DFT (r2SCAN) gives Na₂MnTe₂ [Ibam] a magnetic ordering temperature in the mean-field approximation of 747 K and an asymptotic Curie temperature of -775 K. DFT (r2SCAN) predicts that the (111̄) surface of YAg(CO₃)₂ [C2/c] (terminated by O over CO, O, Ag, O and YCO₂) has a surface energy σ of 0.8 J/m^2. DFT (r2SCAN) gives the Zn-Zn pair (Zn_Cu–Zn_Cu) in cuprous oxide (Cu₂O) [Pn3̄m] a pairing energy (positive if bound) for Zn_Cu• + Zn_Cu• -> (Zn_Cu–Zn_Cu)•• of -0.22 eV, a pairing energy (positive if bound) for Zn_Cu× + Zn_Cu• -> (Zn_Cu–Zn_Cu)• of 0.33 eV and a pairing energy (positive if bound) for Zn_Cu× + Zn_Cu× -> (Zn_Cu–Zn_Cu)× of 0.79 eV. r2SCAN+rVV10 shifted to the HSE06 gap gives C₁₀H₁₂Br₄N₂Pb [C2/m] a n (λ = 589 nm, E at 50° to c) of 2.10, an index of refraction at 38° to the a-axis for a wavelength of 589 nm of 2.17 and a n (E ∥ b, λ = 589 nm) of 2.46. DFT (r2SCAN) gives CaNi₄Ga₈ [I4/mmm] a nearest-neighbour Ni–Ga distance of 2.49 Å and a nearest-neighbour Ca–Ga distance of 2.91 Å. DFT (r2SCAN) gives ScHf2Zr3 [P-62m] a σ_abs/V for a small spherical nanoparticle in water at λ = 400–700 nm of 12 μm²/μm³ and a σ_abs/V for a small spherical nanoparticle in water at λ = 700–1350 nm of 4.6 μm²/μm³. DFT (r2SCAN) gives magnesium cobaltite (MgCo₂O₄) [Fd3̄m] a magnetization M of 0.0 μ_B/atom. DFT (r2SCAN) predicts that the (110) surface of Mn₃Pd₅ [Cmmm] (terminated by a half-occupied layer of MnPd over Pd) has a surface energy σ of 1.8 J/m^2. DFT (r2SCAN) predicts that the (110) surface of B2 VTc (terminated by VTc over VTc) has a Δz of surface V (positive away from the slab center) of -0.09 Å and a Δz of surface Tc (positive away from the slab center) of -0.09 Å. hybrid DFT (HSE06) predicts that zinc-blende cadmium sulfide [F4̄3m] has a volume of 25 Å3/atom. Experimentally, CdS (F-43m) has a volume of 24.81 Å³/atom (diffraction). DFT (PBEsol) gives MnCoHfSi₂ [I4̄m2] a N(E) within ~0.2 eV of E_F of 0.743 states/eV per atom, a shear modulus (VRH average) of 85.35 GPa, a polycrystalline Young's modulus (Hill) of 224.0 GPa, a single-crystal elastic constant C11 of 278.4 GPa, a single-crystal elastic constant C12 of 151.0 GPa and a single-crystal elastic constant C13 of 159.4 GPa. r2SCAN+rVV10 predicts that amorphous Mg50Al40Si10 oxide (remark: a learned potential made the glass) has a minimum thermal conductivity at 300 K (Cahill-Pohl model) of 1.3 W/mK, a Cahill–Pohl κ_min in the high-temperature limit of 1.7 W/mK, a v_L of 7.26 km/s and a S-wave velocity of 3.97 km/s.